First-principles data

Cs₂NaYbCl₆ in Fm3̄m, under biaxial strain of -2.4% in the (001) plane | DFT-HSE06 (remark: 4f levels left out) | calculated energy gap: 6.8 eV [experimental value: Cs2NaYbCl6 (Fm-3m): optical gap 4.12 eV (nanostructure, UV-vis absorption)]
Mn₆AlSi in P4/mmm | DFT-r2SCAN | imaginary part of the interband dielectric function at 0.5 eV: 49 | imaginary part of the interband dielectric function at 0.75 eV: 35 | imaginary part of the interband dielectric function at 1 eV: 24 | imaginary part of the interband dielectric function at 1.25 eV: 24 | imaginary part of the interband dielectric function at 1.5 eV: 22 | imaginary part of the interband dielectric function at 2 eV: 22
Chevrel-phase CuMo₃S₄ in P1̄ | DFT-r2SCAN | electronic DOS at the Fermi energy: 0.61 per eV per atom
SrGeP₂O₈ in C2/m, ε_[010] = -0.5%, uniaxial | r²SCAN+D3(BJ)-ATM | mean electronic dielectric constant ε_∞: 2.800 | mean long-wavelength refractive index: 1.673
(021) CaAu₆ surface in C2/c | DFT-r2SCAN | surface energy: 0.9 J/m2
C10H9NO3S in P-1 | DFT-r2SCAN | bandgap (r2SCAN, SOC not included): 3.68 eV
RbZnBe₃F₉ in P6̄c2, fluorine vacancy (V_F), crystallographic site 12l, atomic coordinates 0.08, 0.42, 0.12 | r²SCAN with HSE06 band edges | emission linewidth at 300 K for hole capture by the 0 charge state: 1.08 eV
GdAgTe₂ in P4̄2₁m | r²SCAN+rVV10 | E_form: -1.1 eV atom⁻¹
Im-3m Nb(110) on Pm-3m RbMnF3(110) | r²SCAN+rVV10 (remark: this method failed a lab check: work of separation) | ideal work of separation (W_sep): 1.03 J/m2
Ba₃Pd₄In₂ in C2/m | DFT-r2SCAN | imaginary part of the interband dielectric function at 0.5 eV: 80 | imaginary part of the interband dielectric function at 0.75 eV: 39 | imaginary part of the interband dielectric function at 1 eV: 28 | imaginary part of the interband dielectric function at 1.25 eV: 20 | imaginary part of the interband dielectric function at 1.5 eV: 13 | imaginary part of the interband dielectric function at 2 eV: 9.6
In₃AsSe₃ in Pmn2₁ | r²SCAN+rVV10 shifted to the HSE06 gap | zero-frequency electronic refractive index: 2.77 | electronic dielectric constant: 7.69 | index of refraction at 589 nm: 3.08 | long-wavelength birefringence: 0.055 | optical anisotropy Δn (589 nm): 0.218 | photon energy hν at the 1 per micron onset of direct absorption: 1.45 eV
GaB₄N₅ in I4̄m2 | DFT-r2SCAN | magnetic moment: 0.0 μB/atom
NaIH6 in R-3m | DFT-r2SCAN | m_h* (harmonic average over directions): 0.543 mₑ
indium(II) sulfide in Pnnm | DFT-r2SCAN | per cent change in a-axis length for a unit-cell volume change of 1 per cent: 1.00 | relative change in lattice constant b (%) for a volume expansion of 1%: -0.06 | percent c-axis strain at 1% volumetric strain: 0.06
RbInO2 in R-3m | BEEF-vdW | calculated minimum direct band gap: 2.160 eV
HfZrCu₃ in Cmcm | DFT-r2SCAN | average volume per atom: 16 Å3/atom
La₂MnPt₃Ge₄ in P4̄m2 | DFT-r2SCAN | shear modulus: 45.5 GPa | modulus of elasticity in tension: 121 GPa | Poisson's ratio ν: 0.33 | density ρ: 10.3 g/cm^3 | bulk modulus B: 122 GPa | universal anisotropic index: 0.32
thortveitite (scandium pyrosilicate), (110)-oriented surface, top layer 2 O, then Sc | DFT-r2SCAN | calculated band gap at the surface: 4.53 eV
(101̄) FeSn(PO₄)₂ surface in P2₁/m, top layer 2 O, then SnO, from the bulk band edges | r²SCAN+U | surface IP: 6.3 eV
CsIn₂AcI₆ in R3 | r²SCAN+rVV10 | nearest-neighbour bond length d(Ac–I): 3.25 Å | nearest-neighbour bond length d(In–I): 3.38 Å | nearest-neighbour bond length d(Cs–I): 3.75 Å
La2Zn2Al in C2/m | DFT-r2SCAN | imaginary part of the interband dielectric function at 0.5 eV: 75 | imaginary part of the interband dielectric function at 0.75 eV: 56 | imaginary part of the interband dielectric function at 1 eV: 40 | imaginary part of the interband dielectric function at 1.25 eV: 31 | imaginary part of the interband dielectric function at 1.5 eV: 27 | imaginary part of the interband dielectric function at 2 eV: 23
KRuH₂Br₈ in C2/m | r²SCAN+rVV10 | formation energy relative to the convex hull: 30 meV per atom | cohesive energy of the solid: 2.56 eV atom⁻¹ | density ρ: 3.88 g/cm^3
Ba2AgO2F2 in I4/mmm | DFT-r2SCAN | principal component of the electric field gradient at the oxygen site: 16.7 ×10²¹ V/m² | asymmetry parameter η of the O EFG tensor: 0.16 | magnitude of C_Q(O): 10.3 MHz | max. NQR freq. (O): 3.09 MHz | principal component of the electric field gradient at the fluorine site: 0.70 ×10²¹ V/m² | asymmetry parameter η of the F EFG tensor: 0.00
8H-ZnS in P63mc, -1.2% biaxial strain in the (10-10) plane | MACE-MPA-0 (machine-learned potential) (remark: without LO-TO splitting) | maximum zone-center phonon frequency (no LO-TO splitting): 324 1/cm [experimental value: unstrained ZnS (F-43m): highest zone-centre phonon 277 cm⁻¹ (Raman scattering at room temperature)]
Ir₂In₂B in Immm | DFT-r2SCAN | B 2p orbital occupancy per atom: 2.3 | mean energy of the filled boron 2p states measured from the Fermi level: -5.29 eV
CsMgBr3 in P63/mmc, (11-20) surface, ending in Br over CsMgBr, from the bulk band edges | DFT-HSE06 | surface IP: 7.4 eV
chalcopyrite cadmium silicon diarsenide, silicon vacancy (V_Si) | r²SCAN with HSE06 band edges (remark: further charges may be stable) | number of singly occupied orbitals in the +2 charge state: 0.00 | number of singly occupied orbitals in the 0 charge state: 0.00 | number of singly occupied orbitals in the -3 charge state: 1 | number of singly occupied orbitals in the -4 charge state: 0.00
ScNi₄Zn in F4̄3m | PBEsol+DMFT | maximum PM-phase persistent d-shell moment: 0.094 μB | maximum equal-time d-shell moment: 0.992 μB | quasiparticle mass renormalization: 1.507
scheelite-type calcium molybdenum oxide | vdW-DF-C09 | calculated minimum direct band gap: 3.160 eV [experimental value: band gap 4.76 eV (single crystal, optical absorption edge)]
LaInAl in Pnma | DFT-r2SCAN | magnetic polarization J: 0.066 T | spin polarization at the Fermi level: -8 %
(010) In₂SnMoO₈ surface in Cmmm, 10.4-Å-thick slab | PET-MAD-S 1.6 (machine-learned potential) | surface energy: 0.4 J/m2
FeVAsO₆ in P4₂nm | r²SCAN+U | bulk modulus divided by modulus of rigidity: 1.90 | longitudinal acoustic velocity: 8.80 km/s | shear sound velocity: 4.90 km/s | average sound speed v_avg: 5.45 km/s | characteristic Debye temperature Θ: 760 K | minimum lattice thermal conductivity: 2.3 W/m·K